Calculated properties

Crystal, Space group, System, Theory, Magnetic moment per atom [μB/atom], measured
MgSeO4, Cmcm, -, r2SCAN, 0.0, -
LuBeF5, Pnma, -, r2SCAN, 0.0, -
KCoO2, P4/nmm, -, r2SCAN, 0.0, -
Mn2BeB2, Immm, -, r2SCAN, 0.8, -
Cs2CaCeI6, Fm-3m, -, r2SCAN+U, 0.2, -
LaRhSi, P213, -, PBE, 0.0, -
TaCo2Al, P4/mmm, in the unit cell of TaRu2Al, PBE, 0.5, unstrained TaCo2Al (Fm-3m): saturation moment per atom = 0.375 μB
TiGeO4, I41md, -, r2SCAN, 0.0, -